[HSE06 with spin-orbit coupling] CsTl2GaF6 (#216): theoretical band gap = 4.68 eV
[r²SCAN+rVV10] Li4AgCl5 (#139): magnetization M = 0.00 μB per atom
[DFT (PBEsol)] calcium chloride (#225): theoretical band gap = 4.70 eV; vs measured: CaCl2 (Pnnm): band gap = 10.5 eV (single crystal, XPS and quantum yield)
[DFT-LDA] IrCoSi2 (#4), (001)-oriented surface, 13.9 Å thick: theoretical band gap = 0.00 eV
[DFT (PBEsol)] BaIr2In9 (#191): electron-phonon resistivity at 300 K = 36.5 μΩ-cm
[TPSS] Ti3VO8 (#65), (001) in-plane biaxial strain of -1.2%: maximum spin magnetic moment on a single atom = 0.890 Bohr magnetons
[r²SCAN+U+rVV10] Rb2NaCrF5 (#123): formation energy from the elements = -2.89 eV/atom
[r2SCAN meta-GGA] CsLa2CuTeSe3 (#63): volume per atom = 32.2 Å³ per atom
[DFT-LDA] ZrSi2-type hafnium disilicide: volume per atom = 15.6 Å³ per atom; vs measured: volume = 16.23 Å³/atom (diffraction)
[r2SCAN meta-GGA] Hf2TiSb (Cmcm): maximum on-site magnetic moment = 0.98 Bohr magnetons, saturation magnetisation μ_0M_s = 0.18 T, magnitude of the spin polarization at the Fermi level = 13 %, ferromagnetic stabilization energy relative to the lowest competing magnetic order = 4 meV per magnetic atom
[PET-OMAD-S (machine-learned potential)] Lu3InP (Pm-3m): lowest zone-centre optic mode frequency (negative when imaginary) = 40.37 1/cm
[DFT (PBE)] CaSiH6 (#15): density = 1.77 g/cm³, energy above the convex hull of competing phases = 45 meV per atom, cohesive energy = 2.68 eV/atom
[r²SCAN+U] GdCu3Fe4O12 (Im-3): density = 6.30 g/cm³, energy above the convex hull of competing phases = 24 meV per atom
[r²SCAN+rVV10] NSF (#1): theoretical band gap = 2.22 eV
[DFT-LDA] InAlPAs (P3m1), (11-20) surface, 10.3 Å film: surface ionization energy = 5.35 eV
[linear response in LDA] Zn8Al (R-3m): highest Stoner factor = 0.23
[r2SCAN meta-GGA] CaPdPb (P-62m): density = 8.43 g/cm³, energy above the convex hull of competing phases = 6 meV per atom, cohesive energy = 3.69 eV/atom, electronic DOS g(EF) = 0.48 per eV per atom
[DFT (PBEsol)] Ga2AlP3 (#156): unit-cell edge length a = 3.854 Å, c-axis length = 9.436 Å, density = 3.548 g/cm³, average nearest-neighbor distance = 2.357 Å
[HSE06@PBE] antifluorite beryllium carbide, (001) in-plane biaxial strain of -1.6%: theoretical band gap = 1.81 eV
[r2SCAN meta-GGA] ZrPtGa (P-62c): volume per atom = 17.6 Å³ per atom
[r²SCAN+rVV10] AgLuTe2 (R-3m): volume per atom = 27.9 Å³ per atom
[r2SCAN meta-GGA] CsNaThF6 (R-3): density = 5.59 g/cm³, cohesive energy = 5.29 eV/atom
[WC] antifluorite Li2Se (Fm-3m), at 2 GPa: CBM effective mass = 0.36 mₑ
[DFT (PBE)] tantalum (#229): volume per atom = 18.3 Å³ per atom; vs measured: volume = 18.06 Å³/atom (diffraction)
[LAK] Al4PSb3 (R3m) (remark: doubtful: it includes the strain energy of another functional's geometry): formation energy from the elements = -0.29 eV/atom
[PET-MAD-S 1.6 (machine-learned potential)] gamma-titanium aluminide (#123), (001) in-plane biaxial strain of -1.5%: volume per atom = 15.9 Å³ per atom
[r²SCAN+rVV10] Sc3GaBr3 (#221): density = 4.54 g/cm³, energy above the convex hull of competing phases = 83 meV per atom, cohesive energy = 4.17 eV/atom, electronic DOS g(EF) = 0.27 per eV per atom
[r²SCAN+rVV10] Ta6C3O (#166): magnetization M = 0.00 μB per atom
[phonons alone in r²SCAN, at 300 K] CuZn3 (#194): electron mean free path λ at 300 K (r2SCAN) = 23.2 nm
[DFT-LDA] AuCu3-type lanthanum tristannide (remark: doubtful): DOS within ~0.4 eV of EF = 0.526 states/eV per atom
[r2SCAN meta-GGA] Bi(BF4)F2 (#1) (remark: without LO-TO splitting): highest phonon wavenumber at q = 0 (without LO–TO splitting) = 1128 1/cm
[DFT (PBEsol)] B2 TiRu (#221), (001) in-plane biaxial strain of -0.5%: DOS within ~0.2 eV of EF = 0.268 states/eV per atom, average band velocity magnitude at EF = 6.698 10⁵ m/s, orientationally averaged unscreened plasma frequency = 5.030 eV, intraband plasma frequency ωp (E ∥ ab) = 5.063 eV, unscreened plasma frequency along c = 4.963 eV, direction-averaged ρλ = 14.27 10⁻¹⁶ Ω m²